First-principles data

r2SCAN gives ErNi4Ir [P6/mmm] an atomic volume of 14 Å³/atom.
HSE06+SOC predicts that the junction between AlGaAs (Al content 62.5%) and In0.1875Al0.8125As0.25P0.75, (110) orientation, at the in-plane lattice constant of AlAs has a conduction band step from Al0.625Ga0.375As to In0.1875Al0.8125As0.25P0.75 of -0.301 eV, a valence band step from In0.1875Al0.8125As0.25P0.75 to Al0.625Ga0.375As of 0.395 eV, a computed bandgap of Al0.625Ga0.375As of 1.97 eV and a computed bandgap of In0.1875Al0.8125As0.25P0.75 of 2.06 eV.
When Mg2PN3 (Cmc21) is measured, the volume is 10.87 Å³/atom (diffraction). PET-MAD-S 1.6 (machine-learned potential) predicts that Mg2PN3 [Cmc21, No. 36] has an atomic volume of 11 Å³/atom.
r2SCAN gives CaCr2S4 [Imma, No. 74] a magnetic moment of 0.9 μB/atom.
rev-vdW-DF2 gives cubic Cu3N (+2.4% biaxial strain in the (110) plane) a lowest ω_opt(Γ) (< 0 if imaginary) of 96.60 cm^-1.
r2SCAN+U predicts that Cu2Zn3(AsO4)4 [P1, No. 1] has a shear modulus of elasticity of 28 GPa and an elastic modulus of 71 GPa.
HSE06 gives RbNaCu2F6 [P4/mmm] a maximum absolute local magnetic moment on Cu (atomic-sphere integration) of 0.86 μ_B.
r2SCAN gives InAl2N3 [Cmc21, No. 36] (remark: signs depend on the cell's orientation) a piezoelectric modulus d15 of 4.2 pC/N, a piezoelectric modulus d24 of 3.7 pC/N, a piezoelectric modulus d31 of 2.7 pC/N, a piezoelectric modulus d32 of 2.6 pC/N and a piezoelectric modulus d33 of -6.0 pC/N.
r2SCAN with HSE06 band edges predicts that H at an interstitial site in ZnAu2F8 [P21/c, No. 14] has an unpaired-electron count n_unp at a net charge of +1 of 0.00 and an unpaired-electron count n_unp at a net charge of 0 of 1.
HSE06 predicts that NaHgAs7O18 [R3m] has a computed bandgap energy of 4.0 eV.
r2SCAN predicts that Ta2AlC MAX phase [P63/mmc, No. 194] has an average linear CTE at 1000 K of 7.4 ×10⁻⁶ K⁻¹ and an average linear CTE at 1300 K of 7.6 ×10⁻⁶ K⁻¹.
r2SCAN+rVV10 gives cubic C (100) deposited on Bi2MgO6 (100) an ideal work of separation of 3.35 J m⁻², a minimum distance across the interface d_min of 1.35 Å and an interfacial dipole of -1.78 eV.